VSn2S2Te2Se2 (space group C2/m, no. 12) was studied in r2SCAN+D3(BJ) (remark: doubtful: it includes the strain energy of another functional's geometry), where its heat of formation equals -0.4 eV atom⁻¹. Within DFT-LDA, RbKMgO2 (space group I4mm) is found to have a heat of formation of -1.7 eV atom⁻¹. Within r2SCAN+rVV10, Mg3TeO6 (space group R-3) is found to have a heat of formation of -2.4 eV atom⁻¹. Within r2SCAN meta-GGA, Rh2PtSn2 (space group Cmc21) is found to have a heat of formation of -0.4 eV atom⁻¹. ordered Y3SiTe0.5Se1.5 (space group C2/m, no. 12) was studied in r2SCAN+rVV10, where its heat of formation equals -1.7 eV atom⁻¹. Within r2SCAN meta-GGA, Ga (space group P6/mmm, no. 191) is found to have a heat of formation of 0.2 eV atom⁻¹. Within r2SCAN meta-GGA, InAsO4 (space group Cmmm, no. 65) is found to have a heat of formation of -1.5 eV atom⁻¹. Experiment gives InAsO4 (phase not stated) a formation enthalpy of -233.8 kcal/mol (298 K). Y2Cu7 (space group R-3m, no. 166) was studied in r2SCAN meta-GGA, where its heat of formation equals -0.2 eV atom⁻¹. Within r2SCAN+rVV10, Mg3WP4 (space group C2/c, no. 15) is found to have a heat of formation of -0.4 eV atom⁻¹. Mn3B4 (space group Immm, no. 71) was studied in r2SCANh, where its heat of formation equals -0.2 eV atom⁻¹. When it is measured, the formation enthalpy is -236.4 kJ/mol (orthorhombic, 298 K). Within DFT (PBEsol), Y3Au2Pd3 (space group P-62m, no. 189) is found to have a heat of formation of -0.9 eV atom⁻¹. Within r2SCAN+rVV10, SrCa3Sb3 (space group P213) is found to have a heat of formation of -1.2 eV atom⁻¹. Within HSE06 hybrid DFT, LuTiTaO6 (space group P-31c) is found to have a heat of formation of -3.3 eV atom⁻¹. M'-YTaO4 (space group P2/c, no. 13) was studied in SevenNet-0 (machine-learned potential), where its heat of formation equals -3.3 eV atom⁻¹. In the lab, it shows a formation enthalpy of -2067 kJ/mol (M' monoclinic, powder, 298 K, oxide melt solution calorimetry with literature oxide enthalpies). Within r2SCAN+D4, Na2LiAu3C6 (space group R32, no. 155) (remark: doubtful: it includes the strain energy of another functional's geometry) is found to have a heat of formation of 0.2 eV atom⁻¹. Na7LiS4 (space group Pm) was studied in MACE-MPA-0+D3(BJ) (machine-learned potential), where its heat of formation equals -1.2 eV atom⁻¹.